* tetrapalladium sulfide (Pd₄S) [P4̄2₁c, No. 114]: DFT-r2SCAN interband contribution to ε2 at 3 eV 13, interband contribution to ε2 at 5 eV 7.3
* V5Ge3 [P63/mcm], (10-10) surface, ending in Ge over V: DFT-r2SCAN work function 4.83 eV
* Li₆Pd₂O₇ [P1̄, No. 2]: DFT-r2SCAN E above hull 46 meV atom⁻¹, E_coh 4.01 eV/atom, density ρ 4.31 g/cm³
* HfZnSi₂ [C2/m, No. 12]: DFT-r2SCAN average volume per atom 15.8 Å3/atom
* ScAgSn₂ [P4/mmm, No. 123]: DFT-r2SCAN E_form -0.32 eV/atom
* interface of InₓGa₁₋ₓN (x = 0.125) with AlₓGa₁₋ₓN (x = 0.125), strained to GaN (101̄0): HSE06+SOC (remark: this method failed a lab check: barrier for holes) valence band offset ΔEv (positive if lower in Al₀.₁₂₅Ga₀.₈₇₅N) 0.228 eV
* NiNb [P2₁/m, No. 11]: DFT-PBEsol E_form -0.18 eV/atom; vs measured: Nb6.5Ni6.5 (alloy, R-3m): formation enthalpy = -293.8 kJ/mol (calorimetry)
* C15 ZrFe₂: DFT-PBEsol current-weighted carrier mean free path ℓ (300 K) 5.8 nm, spin polarisation of the current towards the majority spin 38 %
* Sr₂Ir₃Sb₄ [Fmmm, No. 69]: DFT-r2SCAN mean net atomic charge of Sr from Bader analysis 1.42 e, mean net atomic charge of Ir from Bader analysis -0.90 e, mean net atomic charge of Sb from Bader analysis -0.04 e
* TiBeSi [P6₃/mmc, No. 194]: phonons alone in r2SCAN, at 300 K electron MFP at 300 K from r²SCAN 16.5 nm
* WRhPt6 [I4/mmm]: DFT-r2SCAN mean imaginary part of the interband dielectric function from 800 to 2500 nm 82
* AgGa6Al12 [R-3]: DFT-r2SCAN average volume per atom 17.4 Å3/atom
* BiMgFeO5 [P21/c]: DFT-HSE06 calculated VBM–CBM gap 2.07 eV
* K₂HBr [Pnma, No. 62]: r2SCAN+rVV10 shifted to the HSE06 gap long-wavelength limit of the optical refractive index n∞ 1.60, ion-clamped dielectric constant 2.54, index of refraction at 589 nm 1.62, optical anisotropy Δn in the long-wavelength limit 0.007, birefringence Δn at 589 nm 0.009, constringence 29
* AuGaHfO3 [P21/c]: r2SCAN+rVV10 density ρ 10.35 g/cm³, decomposition energy (negative if stable) 58 meV atom⁻¹, E_coh 6.17 eV/atom, DOS at EF 0.07 per eV per atom
* InN [F-43m], at 10 GPa: B3LYP calculated smallest valence-to-conduction band gap at the same k-point 1.063 eV; vs measured: InN (zincblende, F-43m) at ambient pressure: band gap = 0.61 eV (direct)